Simulation summary

Within r²SCAN+rVV10, RbGaZrCl6 (P-31c) is found to have an energy separation ΔE to the next valence band of 0.00 eV. Within GGA-PBEsol, W2Sn3SSe9 (P3m1) is found to have an electronic DOS in a window of about ±0.4 eV centered on the Fermi energy of 0.286 states/eV per atom. La2Ni3CuSb4 (P-4m2) was studied in r²SCAN, where its reflectance (λ = 450 nm) equals 46 %, its reflectance (λ = 550 nm) equals 49 %, its reflectance (λ = 633 nm) equals 51 % and its reflectance (λ = 650 nm) equals 51 %. SrNiRhP2 (I-4m2) was studied in r²SCAN, where its ρλ along the worst axis equals 25.5 ×10⁻¹⁶ Ω m². An Al_Zn center in Zn2MoO4(TeO3) (P2_1) (on the 2a site, fractional coordinates 0.02, 0, 0.26) was studied in r²SCAN with HSE06 band edges, where its emission linewidth at 300 K for hole capture by the 0 charge state equals 0.70 eV. A Si_P center in IrPS (P2_13) was studied in r²SCAN+rVV10, against HSE06's band edges, where its acceptor transition level of the dopant relative to the valence-band maximum equals 0.25 eV and its ionization energy of the deepest defect level, measured from the nearer band edge equals 0.25 eV. Tl2W3MoO12 (C2/m) was studied in r²SCAN+U, where its electron band mass equals 0.98 m₀. Within GGA-PBEsol, BaBO3 (P1) (at p = 4.5 GPa) is found to have a frequency of the lowest Γ-point optical mode (negative values denote imaginary frequencies) of 71.17 cm-1, an ε∞ (isotropic average) of 3.236 and a directionally averaged long-wavelength refractive index of 1.799. A sheet of AlBiSe (P21/m) (2 layers) was studied in rVV10, where its cleaving energy equals 0.33 J/m2. Within r²SCAN with HSE06's shift, amorphous Y62Nb38 oxide (remark: a learned potential made the glass) is found to have a theoretical E_Tauc of 4.650 eV and a real part of the refractive index at 633 nm of 2.074. CaInAlS4 (Cmcm) (at 600 K) was studied in r²SCAN, where its percentage ratio of third-order to harmonic forces under classical thermal sampling equals 28, its four-phonon share of heat-carrying phonon scattering in per cent equals 29 and its coherence contribution to lattice thermal conductivity in percent equals 14. Within r²SCAN, RbTbS2 (R-3m) is found to have an atomic volume of 27.6 A^3/atom. Experiment gives RbTbS2 (R-3m) a volume of 27.48 Å³/atom (293 K, diffraction). Within r²SCAN+rVV10, amorphous Si–N (48 at.% Si and 52 at.% N, 2.539 g/cc) (remark: a learned potential made the glass) is found to have a pressure P of -5.9 GPa. Within HSE06+D3(BJ), C6H14AuN4O12 (P-1) is found to have an electronic DOS in a window of about ±0.4 eV centered on the Fermi energy of 0.076 states/eV per atom. Within r²SCAN, KNb2Fe4P4 (I4/mmm) is found to have a formation energy of -0.59 eV per atom. Within r²SCAN, La3AuAl3Ge2 (P-62m) is found to have an atomic volume of 23.3 A^3/atom. a film of ZnAl2O4(100) on Cu2ZnGeSe4(001) was studied in r²SCAN+rVV10, where its interface separation energy equals 1.12 J/m2, its shortest film–substrate distance equals 1.89 Å and its interfacial dipole equals 1.09 eV. Within r²SCAN with HSE06 band edges, F on Se's site in YAgSe2 (P212121) (site 4a at 0.23 0.99 0.53) is found to have a 0–0 transition energy for electron capture starting from charge state 0 of 1.18 eV, a Franck-Condon shift dFC for capture of an electron by a center of charge 0 of 0.42 eV, an average phonon energy ⟨ħω⟩ for electron trapping at a defect of charge 0 of 18 meV, a lower-bound Huang-Rhys factor for capture of an electron by the defect with charge 0 of 23.2, a classical electron capture barrier for charge state 0 of 0.34 eV and an emission peak energy for radiative electron capture in charge state 0 of 0.76 eV. Ho on Ba's site in BaMg2P2 (P-3m1) was studied in HSE (remark: 4f levels left out), where its E(+1/0) - E_VBM equals 1.76 eV and its E_CBM - E(+1/0) equals 0.03 eV. Within HSE, an Al_Ga center in amorphous In–Ga–Zn–O (14.3 at.% In, 14.3 at.% Ga, 14.3 at.% Zn and 57.1 at.% O) (remark: this method failed its lab check; a learned potential made the glass) is found to have a standard deviation of the (+1/0) trap level above EV among sites of 0.25 eV. Within HSE, Mg2Cd3S3Te2 (R3m) is found to have a theoretical minimum direct band gap of 1.043 eV. Within HSE, MgBe7S5Se3 (P3m1) is found to have a theoretical minimum direct band gap of 4.436 eV and a mh* (harmonic average over directions) of 0.551 m₀. Nd on In's site in Ba4In2Te2Se5 (P4/mbm) (in the growth that favours it most) was studied in r²SCAN+rVV10 with HSE06 band edges (remark: further charges may be stable), where its formation energy (EF = Eg/2) equals 1.25 eV. Within r²SCAN+rVV10, Pmc21 ScAlN2(010) [wurtzite (10-10)] on Fm-3m NaH(100) is found to have an interface separation energy of 1.01 J/m2, a shortest film–substrate distance of 2.11 Å and an interfacial dipole of 0.44 eV.